{"compound": "Y4Ge5Si2", "space_group": "P2/m", "method": "r²SCAN", "shear modulus [GPa]": 47.1, "elastic modulus [GPa]": 119, "ν": 0.26, "density [g/cm^3]": 5.61, "inverse volume compressibility [GPa]": 82.1, "Ranganathan–Ostoja-Starzewski anisotropy index": 0.42}
{"compound": "rhombohedral La₆O₈Se", "space_group": "R3̄, No. 148", "method": "r²SCAN", "shear modulus [GPa]": 42.9, "elastic modulus [GPa]": 103, "ν": 0.20, "density [g/cm^3]": 6.30, "inverse volume compressibility [GPa]": 52.2, "Ranganathan–Ostoja-Starzewski anisotropy index": 0.75}
{"compound": "Bi5V3O15", "space_group": "P1", "method": "r²SCAN+U", "shear modulus [GPa]": 34, "elastic modulus [GPa]": 85}
{"compound": "orthorhombic BaIrIn₄", "space_group": "Pmma, No. 51", "method": "r²SCAN", "shear modulus [GPa]": 31.6, "elastic modulus [GPa]": 79.6, "ν": 0.26, "density [g/cm^3]": 8.51, "inverse volume compressibility [GPa]": 53.8, "Ranganathan–Ostoja-Starzewski anisotropy index": 0.60}
{"compound": "cubic Sc₂V₂O₇", "space_group": "Fd3̄m, No. 227", "method": "r²SCAN+U", "shear modulus [GPa]": 102, "elastic modulus [GPa]": 265}
{"compound": "cubic Ba₂YRhO₆", "space_group": "Fm3̄m, No. 225", "method": "r²SCAN", "shear modulus [GPa]": 77.6, "elastic modulus [GPa]": 198, "ν": 0.28, "density [g/cm^3]": 6.45, "inverse volume compressibility [GPa]": 147, "Ranganathan–Ostoja-Starzewski anisotropy index": 0.31}
{"compound": "Fe2P-type Pd₂Si", "experimental value": "density = 9.46 g/cm³ (hexagonal, large cell)", "method": "r²SCAN", "shear modulus [GPa]": 52.8, "elastic modulus [GPa]": 145, "ν": 0.37, "density [g/cm^3]": 9.45, "inverse volume compressibility [GPa]": 190, "Ranganathan–Ostoja-Starzewski anisotropy index": 1.9}
{"compound": "tetragonal HfV₂Al₄", "space_group": "I4/mmm, No. 139", "method": "r²SCAN", "shear modulus [GPa]": 98.7, "elastic modulus [GPa]": 235, "ν": 0.19, "density [g/cm^3]": 5.83, "inverse volume compressibility [GPa]": 125, "Ranganathan–Ostoja-Starzewski anisotropy index": 0.27}
{"compound": "tetragonal CaSiN₂", "space_group": "I4̄2d, No. 122", "method": "r²SCAN+rVV10", "shear modulus [GPa]": 86, "elastic modulus [GPa]": 216}
{"compound": "monoclinic Sr₆Te₃Se₂S", "space_group": "C2/m, No. 12", "method": "r²SCAN+rVV10", "shear modulus [GPa]": 27.3, "elastic modulus [GPa]": 67.3, "ν": 0.23, "density [g/cm^3]": 4.61, "inverse volume compressibility [GPa]": 42.1, "Ranganathan–Ostoja-Starzewski anisotropy index": 0.74}
{"compound": "tetragonal Ti₄MnFe₃", "space_group": "P4/mmm, No. 123", "method": "r²SCAN", "shear modulus [GPa]": 101, "elastic modulus [GPa]": 253, "ν": 0.25, "density [g/cm^3]": 6.69, "inverse volume compressibility [GPa]": 167, "Ranganathan–Ostoja-Starzewski anisotropy index": 0.33}
{"compound": "Sr4GaGe3", "space_group": "Pmm2", "method": "r²SCAN", "shear modulus [GPa]": 30.7, "elastic modulus [GPa]": 73.5, "ν": 0.20, "density [g/cm^3]": 4.51, "inverse volume compressibility [GPa]": 40.4, "Ranganathan–Ostoja-Starzewski anisotropy index": 0.14}
{"compound": "orthorhombic BiRhTe", "space_group": "Pmn2₁, No. 31", "experimental value": "BiRhTe (pyrite type): density = 10.61 g/cm³ (298 K, X-ray density)", "method": "r²SCAN", "shear modulus [GPa]": 51.8, "elastic modulus [GPa]": 132, "ν": 0.28, "density [g/cm^3]": 9.93, "inverse volume compressibility [GPa]": 98.9, "Ranganathan–Ostoja-Starzewski anisotropy index": 0.56}
{"compound": "trigonal Sr₃AlTi₂O₉", "space_group": "P3̄m1, No. 164", "method": "r²SCAN", "shear modulus [GPa]": 111, "elastic modulus [GPa]": 277, "ν": 0.24, "density [g/cm^3]": 5.05, "inverse volume compressibility [GPa]": 180, "Ranganathan–Ostoja-Starzewski anisotropy index": 0.02}
{"compound": "orthorhombic Sc₄MnAl₃", "space_group": "Pmmm, No. 47", "method": "r²SCAN", "shear modulus [GPa]": 45.1, "elastic modulus [GPa]": 113, "ν": 0.25, "density [g/cm^3]": 3.39, "inverse volume compressibility [GPa]": 76.7, "Ranganathan–Ostoja-Starzewski anisotropy index": 3.7}
{"compound": "orthorhombic Y₆MgRu₂", "space_group": "Immm, No. 71", "method": "r²SCAN", "shear modulus [GPa]": 27.0, "elastic modulus [GPa]": 70.1, "ν": 0.30, "density [g/cm^3]": 5.28, "inverse volume compressibility [GPa]": 57.8, "Ranganathan–Ostoja-Starzewski anisotropy index": 0.06}
{"compound": "rhombohedral ordered Ba₀.₅Sr₀.₅Se₀.₅S₀.₅", "space_group": "R3m, No. 160", "method": "r²SCAN+rVV10", "shear modulus [GPa]": 28.3, "elastic modulus [GPa]": 70.6, "ν": 0.25, "density [g/cm^3]": 4.43, "inverse volume compressibility [GPa]": 46.5, "Ranganathan–Ostoja-Starzewski anisotropy index": 0.81}
{"compound": "SrZnIn4", "space_group": "Cmcm", "method": "r²SCAN", "shear modulus [GPa]": 14.7, "elastic modulus [GPa]": 39.7, "ν": 0.35, "density [g/cm^3]": 6.59, "inverse volume compressibility [GPa]": 43.6, "Ranganathan–Ostoja-Starzewski anisotropy index": 1.6}
{"compound": "tetragonal La₂Ir₄InSi₃", "space_group": "P4̄m2, No. 115", "method": "r²SCAN", "shear modulus [GPa]": 53.9, "elastic modulus [GPa]": 146, "ν": 0.35, "density [g/cm^3]": 11.2, "inverse volume compressibility [GPa]": 165, "Ranganathan–Ostoja-Starzewski anisotropy index": 0.28}
{"compound": "Y3Zn2Al2Si4P", "space_group": "R3m", "method": "r²SCAN", "shear modulus [GPa]": 50, "elastic modulus [GPa]": 126}
{"compound": "SrGa12O19", "space_group": "P63/mmc", "method": "r²SCAN+rVV10", "shear modulus [GPa]": 88, "elastic modulus [GPa]": 230}
{"compound": "cubic CmPt₂", "space_group": "Fd3̄m, No. 227", "method": "r²SCAN", "shear modulus [GPa]": 75.3, "elastic modulus [GPa]": 197, "ν": 0.31, "density [g/cm^3]": 18.5, "inverse volume compressibility [GPa]": 172, "Ranganathan–Ostoja-Starzewski anisotropy index": 0.25}
{"compound": "tetragonal In₂Se₃", "space_group": "I4₁md, No. 109", "experimental value": "In2Se3 (P63/mmc): density = 5.67 g/cm³; In2Se3 (beta' (monoclinic, layered), C2/m): bulk modulus = 41.7 GPa (powder, synchrotron XRD in diamond anvil cell)", "method": "r²SCAN+rVV10", "shear modulus [GPa]": 9.9, "elastic modulus [GPa]": 25.4, "ν": 0.28, "density [g/cm^3]": 4.67, "inverse volume compressibility [GPa]": 18.6, "Ranganathan–Ostoja-Starzewski anisotropy index": 2.4}
{"compound": "hexagonal Ti₄AsN₃", "space_group": "P6₃/mmc, No. 194", "method": "r²SCAN", "shear modulus [GPa]": 154, "elastic modulus [GPa]": 381}
{"compound": "tetragonal ordered Hg₀.₇₅Cd₀.₂₅Se", "space_group": "I4̄2m, No. 121", "method": "r²SCAN+rVV10", "shear modulus [GPa]": 12.8, "elastic modulus [GPa]": 35.4, "ν": 0.38, "density [g/cm^3]": 7.41, "inverse volume compressibility [GPa]": 51.0, "Ranganathan–Ostoja-Starzewski anisotropy index": 1.6}
{"compound": "triclinic LiBr₇", "space_group": "P1̄, No. 2", "method": "r²SCAN+rVV10", "shear modulus [GPa]": 5.7, "elastic modulus [GPa]": 15.0, "ν": 0.30, "density [g/cm^3]": 3.86, "inverse volume compressibility [GPa]": 11.9, "Ranganathan–Ostoja-Starzewski anisotropy index": 3.6}
{"compound": "NaAlW2O8", "space_group": "C2/c", "method": "r²SCAN", "shear modulus [GPa]": 23.3, "elastic modulus [GPa]": 59.5, "ν": 0.27, "density [g/cm^3]": 5.40, "inverse volume compressibility [GPa]": 36.2, "Ranganathan–Ostoja-Starzewski anisotropy index": 2.8}
{"compound": "AgBi6S9", "space_group": "C2/m", "method": "r²SCAN+rVV10", "shear modulus [GPa]": 18.2, "elastic modulus [GPa]": 48.8, "ν": 0.34, "density [g/cm^3]": 6.83, "inverse volume compressibility [GPa]": 49.1, "Ranganathan–Ostoja-Starzewski anisotropy index": 0.82}
{"compound": "Na2BaSnTe4", "space_group": "I-42m", "method": "r²SCAN+rVV10", "shear modulus [GPa]": 7.9, "elastic modulus [GPa]": 21.4, "ν": 0.36, "density [g/cm^3]": 5.06, "inverse volume compressibility [GPa]": 25.9, "Ranganathan–Ostoja-Starzewski anisotropy index": 6.2}
{"compound": "tetragonal Cs₂HgF₄", "space_group": "I4/mmm, No. 139", "method": "r²SCAN", "shear modulus [GPa]": 11.1, "elastic modulus [GPa]": 30.0, "ν": 0.35, "density [g/cm^3]": 5.75, "inverse volume compressibility [GPa]": 33.6, "Ranganathan–Ostoja-Starzewski anisotropy index": 0.87}
{"compound": "Rh6Sn5B2", "space_group": "P-62m", "method": "r²SCAN", "shear modulus [GPa]": 74.8, "elastic modulus [GPa]": 195, "ν": 0.30, "density [g/cm^3]": 9.71, "inverse volume compressibility [GPa]": 164, "Ranganathan–Ostoja-Starzewski anisotropy index": 0.34}
{"compound": "tetragonal FeCoPt₂", "space_group": "P4/mmm, No. 123", "method": "r²SCAN", "shear modulus [GPa]": 95.8, "elastic modulus [GPa]": 251, "ν": 0.31, "density [g/cm^3]": 15.4, "inverse volume compressibility [GPa]": 223, "Ranganathan–Ostoja-Starzewski anisotropy index": 1.3}